With PBEsol+DMFT, we obtain for a film with its surfaces parallel to the (010) planes of Y3FeAg (about 8 Å thick, orientation given in the ordered crystal's axes, with zinc in place of the outermost silver) a coefficient of the T-linear term in the electronic heat capacity of 11.795 mJ/(mol K²). With PBEsol+DMFT, we obtain for Ti8Cr [I4/mmm] a coefficient of the T-linear term in the electronic heat capacity of 51.561 mJ/(mol K²). With PBEsol+DMFT, we obtain for Ir2Ni [Immm, No. 71] a coefficient of the T-linear term in the electronic heat capacity of 8.277 mJ/(mol K²). With PBEsol+DMFT, we obtain for Ti3Cu [Pm-3n, No. 223] a coefficient of the T-linear term in the electronic heat capacity of 17.240 mJ/(mol K²). Calculations on Ti2Sb [P63/mmc, No. 194] with PBEsol+DMFT yield a coefficient of the T-linear term in the electronic heat capacity of 15.975 mJ/(mol K²). With PBEsol+DMFT, we obtain for Hf8Cr [I4/mmm] (on the lattice of Nb8Cr) a coefficient of the T-linear term in the electronic heat capacity of 30.663 mJ/(mol K²). Calculations on the (100) surface of PdCuAsO [P4/nmm] (7.8 Å film) with PBEsol+DMFT (remark: doubtful: the cells may differ in a second way, such as a distortion that only some of them made, so their differences needn't come from the stated change) yield a coefficient of the T-linear term in the electronic heat capacity of 7.976 mJ/(mol K²). Calculations on Sc2FePt(110) surface [P4/mmm, No. 123] (11.2 Å slab) with PBEsol+DMFT yield a coefficient of the T-linear term in the electronic heat capacity of 43.16 mJ/(mol K²). Calculations on ordered VS1.5Te0.5 [P3m1, No. 156] with PBEsol+DMFT yield a coefficient of the T-linear term in the electronic heat capacity of 16.620 mJ/(mol K²). Calculations on V2O3 [C2/m] with PBEsol+DMFT yield a coefficient of the T-linear term in the electronic heat capacity of 55.45 mJ/(mol K²). Calculations on Hf2Re3Fe [R-3m, No. 166] (in the Hf2Mn3Fe lattice) with PBEsol+DMFT yield a coefficient of the T-linear term in the electronic heat capacity of 19.488 mJ/(mol K²). In experiments on unstrained YCo2 (Fd-3m), the Sommerfeld coefficient is 36.3 mJ/(mol K²). Calculations on cubic Laves phase YCo2 (under biaxial strain of -0.8% in the (111) plane) with PBEsol+DMFT yield a coefficient of the T-linear term in the electronic heat capacity of 11.772 mJ/(mol K²). In the lab, unstrained FeB (Pnma) shows a Sommerfeld coefficient of 10.33 mJ/(mol K²). Calculations on iron monoboride (FeB) [Cmcm, No. 63] (strained +2.25% in shear between [100] and [001]) with PBEsol+DMFT yield a coefficient of the T-linear term in the electronic heat capacity of 28.88 mJ/(mol K²). Calculations on NiTiPt [Imma, No. 74] (at 4.5 gigapascals) with PBEsol+DMFT yield a coefficient of the T-linear term in the electronic heat capacity of 4.617 mJ/(mol K²). Calculations on NbZrTa2N4 [Pmm2] (on the lattice of HfZrTa2N4) with PBEsol+DMFT yield a coefficient of the T-linear term in the electronic heat capacity of 6.040 mJ/(mol K²). With PBEsol+DMFT, we obtain for Nb4O5 [P42/nmc] (-2.4% biaxial strain in the (110) plane, other dimensions held) a coefficient of the T-linear term in the electronic heat capacity of 4.626 mJ/(mol K²). Calculations on CuTaNbSb3 [I212121, No. 24] with PBEsol+DMFT yield a coefficient of the T-linear term in the electronic heat capacity of 8.706 mJ/(mol K²). Calculations on CoPdAs [F-43m] (on the lattice of RuPdAs) with PBEsol+DMFT yield a coefficient of the T-linear term in the electronic heat capacity of 11.559 mJ/(mol K²). Calculations on FeSn4 [P4/mcc, No. 124] (under biaxial strain of +1% in the (001) plane) with PBEsol+DMFT (remark: doubtful: the k-mesh, or the interpolation on it, may be too coarse) yield a coefficient of the T-linear term in the electronic heat capacity of 7.325 mJ/(mol K²). Calculations on Pt4PdNi5 [P4/mmm] with PBEsol+DMFT yield a coefficient of the T-linear term in the electronic heat capacity of 70.71 mJ/(mol K²). Measurements on LaNi2P2 (I4/mmm) find a Sommerfeld coefficient of 7.4 mJ/(mol K²) (at low temperatures, from the heat capacity, on a polycrystal). Calculations on LaNi2P2 [I4/mmm, No. 139] (at 2.5 gigapascals) with PBEsol+DMFT yield a coefficient of the T-linear term in the electronic heat capacity of 4.735 mJ/(mol K²). Calculations on MoCrGaC [P-3m1, No. 164] with PBEsol+DMFT yield a coefficient of the T-linear term in the electronic heat capacity of 9.436 mJ/(mol K²). Calculations on HNiSe2 [Pmn21, No. 31] (in the HNiS2 lattice) with PBEsol+DMFT yield a coefficient of the T-linear term in the electronic heat capacity of 3.760 mJ/(mol K²). Calculations on L10 CoFe with PBEsol+DMFT yield a coefficient of the T-linear term in the electronic heat capacity of 32.32 mJ/(mol K²).